Compound & Symmetry & System & experimental value & Theory & Remark & Result \\
\hline
monoclinic Na$_{2}$HfS$_{3}$ & C2/m & - & - & r2SCAN meta-GGA & - & energy of formation -1.7 eV per atom \\
orthorhombic Ba$_{2}$Rh$_{5}$Ge$_{4}$ & Fmmm & - & - & r2SCAN meta-GGA & - & colour CIELAB (L*) 74; colour CIELAB (a*) 2; colour CIELAB (b*) 7; colour CIELAB (C*) 7 \\
monoclinic Sc$_{2}$OCl$_{2}$ & C2/m & - & - & r2SCAN+rVV10 & - & elastic constant (C44) 40.9 GPa; elastic constant (C55) 9.4 GPa; elastic constant (C66) 9.8 GPa; elastic constant (C15) 0.4 GPa; elastic constant (C25) -3.3 GPa; elastic constant (C35) -7.7 GPa \\
orthorhombic SrSCl & Cmce & wavelength: 355, thickness: 2000, diameter: 50, bias: 3, gap: HSE06, bands: semilocal & - & a photodiode's simulation (drift-diffusion, with HSE06's gap and AMSET on r2SCAN's bands) & - & photodiode bandwidth 0.38 GHz; quantum efficiency at 355 nm 66 %; bandwidth-efficiency product 0.25 GHz; saturation current density 60.6 A/cm² \\
tetragonal Fe$_{2}$TeO$_{6}$ & P4$_{2}$/mnm & - & ordered moment 4.19 μB (powder, for Fe, 4.2 K, neutron diffraction) & r2SCAN meta-GGA & - & largest spin moment on one atom 4.174 μB \\
orthorhombic ScZrPd$_{2}$ & Cmcm & - & - & r2SCAN meta-GGA & - & volume 18 Å³ per atom \\
monoclinic NaLi$_{3}$Th$_{2}$Se$_{6}$ & C2/m & - & - & r2SCAN meta-GGA & - & energy of formation -1.7 eV per atom \\
monoclinic RbNaBeBr$_{4}$ & P2$_{1}$/m & - & - & r2SCAN+rVV10 & - & electrons per atom (filled shells, Rb 4p) 6.0; band centre from the valence band top (filled shells, Rb 4p) -9.33 eV; electrons per atom (filled shells, Br 4p) 5.5; band centre from the valence band top (filled shells, Br 4p) -1.37 eV \\
orthorhombic Pd$_{3}$Cu$_{4}$Au$_{4}$ & Immm & - & - & r2SCAN meta-GGA & - & states at Fermi level with spin-orbit coupling 0.33 per eV per atom \\
Y2AuGa3 & P3m1 & - & - & r2SCAN meta-GGA & - & electrons per atom (filled shells, Ga 4p) 2.3; band centre from the Fermi level (filled shells, Ga 4p) -2.96 eV \\
rhombohedral K$_{3}$Ce$_{3}$TiS$_{8}$ & R$\bar{3}$m & - & - & r2SCAN+rVV10 & - & field gradient Vzz (K) -1.91 ×10²¹ V/m²; field gradient's asymmetry (K) 0.22; quadrupole coupling size (K) 2.79 MHz; highest NQR line (K) 1.41 MHz; field gradient Vzz (Ti) -0.71 ×10²¹ V/m²; field gradient's asymmetry (Ti) 0.00 \\
orthorhombic Fe$_{7}$C$_{3}$ & Pnma & - & - & vdW-DF2 & - & net moment 1.2 μB per atom \\
thorium dioxide (111) with an Ag$_{3}$PSe$_{4}$(010) overlayer & - & - & - & r2SCAN+rVV10 & - & work of separation 0.565 J/m²; shortest distance across 2.33 Å; interface dipole 0.964 eV \\
tetragonal ZnSnSb$_{2}$ & I$\bar{4}$2d & conduction electrons & - & r2SCAN + SOC & The undoped crystal's own electrons and holes change the coefficient by 10 μV/K or more up to 10¹⁹ per cm³ at 600 K and up to 10¹⁹ at 900 K, and the second set's often at heavier doping and lower temperature too. Those values hang on the gap, and on giving electrons and holes the same relaxation time. r2SCAN usually makes a gap too narrow & highest power factor over relaxation time (300 K) 11 ×10¹⁰ W/(m K² s); highest power factor over relaxation time (600 K) 39 ×10¹⁰ W/(m K² s); highest power factor over relaxation time (900 K) 72 ×10¹⁰ W/(m K² s) \\
triclinic C$_{31}$H$_{16}$Br$_{2}$N$_{9}$ & P$\bar{1}$ & at 3 GPa & C31H16Br2N9 (P-1): a = 8.036, b = 13.04, c = 14.207 Å (single crystal, 293 K, single-crystal X-ray diffraction, on the paper's own axes) & r2SCAN+D3(BJ) & - & lattice constant a 7.520 Å; lattice constant b 12.07 Å; lattice constant c 13.84 Å; density 1.887 g/cm³; mean distance to the nearest neighbour 1.187 Å; shortest distance from H to its first shell of neighbours 1.071 Å \\
tetragonal WPd$_{2}$Ag & P4/mmm & - & - & PET-MAD-S 1.6 (machine-learned potential) & - & bulk modulus 160 GPa \\
RbErO$_{2}$(0001) with a hexagonal niobium nitride (10$\bar{1}$0) overlayer & - & - & - & r2SCAN+rVV10 & - & shortest distance across 3.25 Å; interface dipole 4.11 eV \\
orthorhombic CsGdZnTe$_{3}$ & Cmcm & - & - & rev-vdW-DF2 & - & energy of formation -1.1 eV per atom \\
rhombohedral Sc$_{5}$MgOs$_{4}$ & R$\bar{3}$m & - & - & r2SCAN, with independent particles & - & film's extinction coefficient k at 365 nm 2.63; film's refractive index n at 365 nm 3.28 \\
monoclinic YSbO$_{2}$S & P2$_{1}$/m & - & - & r2SCAN meta-GGA & - & mean electron mass 0.74 electron masses \\
monoclinic K$_{2}$SiO$_{2}$(NH$_{2}$)$_{2}$ & P2$_{1}$/c & - & - & r2SCAN meta-GGA & - & static permittivity 7 \\
tetragonal Ag$_{2}$CdSiSe$_{4}$ & I$\bar{4}$2m & v$_{Se}$ defect, in the growth that favours it most & - & r2SCAN+rVV10 with HSE06 band edges & - & formation energy with Fermi level in mid gap 1.74 eV \\
ScZrP2 & R-3m & neutral Zr vacancy, 52-atom cell, from the pure elements & - & optB88-vdW & doubtful: it includes the strain energy of another functional's geometry & defect formation energy 3.9 eV \\
rhombohedral CsTl$_{2}$LaF$_{6}$ & R3 & - & - & HSE06 hybrid DFT & - & calculated least direct gap 5.62 eV; calculated band gap with spin-orbit coupling 5.30 eV; calculated least direct gap with spin-orbit coupling 5.45 eV \\
tetragonal TaMoPt$_{2}$ & P4/mmm & - & - & r2SCAN meta-GGA & - & reflectance (450 nm) 62 %; reflectance (550 nm) 60 %; reflectance (633 nm) 59 %; reflectance (650 nm) 59 % \\
RbAu(SeO4)2 & C2/m & - & - & r2SCAN + SOC & The holes are so heavy that they may hop rather than move in bands, which the calculation assumes & undoped Seebeck coefficient with scattering by density of states (900 K) -908 μV/K \\
orthorhombic BiCoFeO$_{5}$ & Pbam & - & - & r2SCAN+U & - & bulk modulus 165 GPa \\
orthorhombic KNd(CO$_{3}$)$_{2}$ & Pmn2$_{1}$ & - & - & r2SCAN meta-GGA & 4f levels left out & calculated non-polar reference's band gap 2.66 eV \\
C6H6MnO6S & Pnma & - & - & r2SCAN+rVV10 & - & electron density of states mass 4.4 m_e; effective density of conduction states at 300 K 2.4e+20 per cm³; distance to the next conduction band of its spin 0.00 eV; hole density of states mass 18 m_e; effective density of valence states at 300 K 2e+21 per cm³; distance to the next valence band of its spin 0.00 eV \\
monoclinic Zr$_{2}$Sn$_{3}$S$_{3}$Se$_{7}$ & Cm & - & - & r2SCAN+D3(BJ) & - & lattice constant a 23.59 Å; lattice constant b 3.757 Å; lattice constant c 8.884 Å \\
cubic ZrCo$_{4}$Ga & F$\bar{4}$3m & - & - & r2SCAN meta-GGA & - & reflectance (450 nm) 55 %; reflectance (550 nm) 62 %; reflectance (633 nm) 62 %; reflectance (650 nm) 62 % \\
TiW(PO4)3 & R3c & - & - & r2SCAN+U & - & Neel temperature 1.6 K; mean field temperature 2.2 K; Curie Weiss temperature -2.2 K; magnon bandwidth 1.1 meV; fastest magnon speed 0.62 km/s \\